r2SCAN predicts that SrMg3Ir2 [P6/mmm] has an absorption cross section per unit volume of a small sphere in water from 400 to 700 nm of 20 μm²/μm³ and an absorption cross section per unit volume of a small sphere in water from 700 to 1350 nm of 7.3 μm²/μm³.
r2SCAN + SOC gives holes in PtOF2 [Pca21] (remark: The undoped crystal's own electrons and holes change the coefficient by 10 μV/K or more up to 10¹⁸ per cm³ at 600 K and up to 10²⁰ at 900 K, and the second set's often at heavier doping and lower temperature too. Those values, of which some even have their sign reversed, hang on the gap, and on giving electrons and holes the same relaxation time. r2SCAN usually makes a gap too narrow. HSE06 gives these bands a gap of 2.24 eV; The holes are so heavy that they may hop rather than move in bands, which the calculation assumes) a peak relaxation-time-normalized power factor at room temperature of 7.0 ×10¹⁰ W/(m K² s), a peak relaxation-time-normalized power factor at 600 K of 10 ×10¹⁰ W/(m K² s) and a peak relaxation-time-normalized power factor at 900 K of 11 ×10¹⁰ W/(m K² s).
r2SCAN+rVV10 predicts that monoclinic GdYBr6 [C2, #5] has a formation enthalpy of -2.11 eV/atom.
r2SCAN+rVV10 predicts that monoclinic C14H16Ag2F6N6O8S2 [C2/m, #12] has an electron effective mass of 4.40 mₑ.
HSE06 + SOC predicts that negative charge carriers (e⁻) in rhombohedral platinum disulfide [R-3m, #166] has a maximum power factor per unit relaxation time (PF/τ) for Seebeck magnitudes ≥ 100 μV/K at room temperature of 32 ×10¹⁰ W/(m K² s).
r2SCAN+U gives orthorhombic MgCrO3 [Pnma, #62] a Cr 3d PDOS per atom integrated over occupied states of 4.0, a VBM-referenced center of mass of the occupied Cr 3d partial DOS of -3.28 eV, an O 2p PDOS per atom integrated over occupied states of 5.1 and a VBM-referenced center of mass of the occupied O 2p partial DOS of -3.27 eV.
r2SCAN predicts that Pd9ZnSb2 [P4/mmm] has a Pd 4d projected DOS at the Fermi level (states/eV per Pd atom) of 0.30, a Zn 3d projected DOS at the Fermi level (states/eV per Zn atom) of 0.004, a Sb 5s projected DOS at the Fermi level (states/eV per Sb atom) of 0.014 and a Sb 5p projected DOS at the Fermi level (states/eV per Sb atom) of 0.11.
r2SCAN gives Al on Si's site next to Hf on Si's site in β-Si3N4 [P63/m] a minimum computed energy of the pair at 3.89 Å relative to the pair at its shortest separation (total charge -1) of -0.26 eV.
r2SCAN+rVV10 predicts that glassy Hf24.4Al6.5Zr3.4O65.6 (remark: a learned potential made the glass) has a high-frequency dielectric constant ε∞ of 4.13 and a static dielectric constant of 17.2.
r2SCAN gives hexagonal scandium monoselenide [P6_3/mmc, #194] a Vzz at the Sc nucleus of -0.93 ×10²¹ V/m², a scandium electric field gradient (EFG) asymmetry parameter of 0.00, a magnitude of e²qQ/h at the Sc site of 4.95 MHz and a highest Sc NQR frequency of 1.06 MHz.
HSE06 predicts that SrAuS2 [R-3m] (remark: without LO-TO splitting) has a highest phonon wavenumber at q = 0 (without LO–TO splitting) of 384 cm-1.
r2SCAN+rVV10 predicts that the (010) surface of CsSeCN [Pnma] (ending in CsSeCN over CsSeCN) has a surface energy of 0.19 J/m2.
r2SCAN predicts that akimotoite (magnesium metasilicate) [R-3, #148] has a frequency of the strongest IR mode of 586 cm-1, an integrated IR intensity (strongest peak) of 1813 km/mol, a sum of infrared (IR) band intensities of 3966 km/mol and a highest polar LO phonon frequency of 949 cm-1.
r2SCAN predicts that cubic VCrFe6 [Pm-3, #200] has an absorption cross section per unit volume of a small sphere in water from 400 to 700 nm of 10 μm²/μm³ and an absorption cross section per unit volume of a small sphere in water from 700 to 1350 nm of 3.5 μm²/μm³.
r2SCAN+U+rVV10 gives orthorhombic LiCuO2 [Pmmn, #59] a formation enthalpy of -1.20 eV/atom.
r2SCAN gives V2SiC [P63/mmc] an RMS Fermi velocity vF,rms of 3.30 10⁵ m/s, a plasma frequency ωp along a of 3.56 eV, a b-axis plasma energy ħω_p of 3.56 eV and an unscreened plasma frequency along c of 3.34 eV.
r2SCAN with HSE06 band edges predicts that a S-on-P substitution (S_P) in rhombohedral boron subphosphide [R-3m, #166] has an unpaired-spin count for q = +1 of 0.00, an unpaired-spin count for q = 0 of 1 and an unpaired-spin count for q = -1 of 0.00.
r2SCAN predicts that rhombohedral Na2SrV2O7 [R32, #155] has an in-plane (ab) electron effective mass of 24 mₑ and a me* along c of 4.0 mₑ.
r2SCAN predicts that orthorhombic Na2FeN2 [Ibam, #72] has a Vzz at the N nucleus of -2.69 ×10²¹ V/m², a nitrogen electric field gradient (EFG) asymmetry parameter of 0.66, a magnitude of e²qQ/h at the N site of 1.33 MHz and a highest N NQR frequency of 1.22 MHz.
AM05 predicts that palladium cobaltate delafossite has a calculated energy band gap of 0.00 eV. Experimentally, it has a band gap of 0 eV (delafossite, metallic, no gap).
HSE06 + SOC gives orthorhombic SrAu2SnSe4 [I222, #23] a S_undoped(900 K) with DOS scattering of 118 uV/K.
r2SCAN+rVV10 gives CaCd2Br6 [C2/m] an electron mass parallel to the b-axis of 0.33 mₑ, an electron effective mass me* at 13° from the (001) normal of 0.36 mₑ and an effective mass of electrons at an angle of 13° to the crystallographic a axis of 0.41 mₑ.
r2SCAN gives hexagonal Co2Nb9S6 [P-62m, #189] a Co 3d PDOS per atom integrated over occupied states of 7.7, an occupied Co 3d band centre relative to EF of -2.53 eV, a Nb 4d PDOS per atom integrated over occupied states of 4.2, an occupied Nb 4d band centre relative to EF of -2.67 eV, a S 3p PDOS per atom integrated over occupied states of 4.4 and an occupied S 3p band centre relative to EF of -4.75 eV.
r2SCAN gives beta-calcium tetraborate an effective electron mass in the a direction of 1.5 mₑ, a me* along c of 2.2 mₑ and an electron mass parallel to the b-axis of 4.1 mₑ.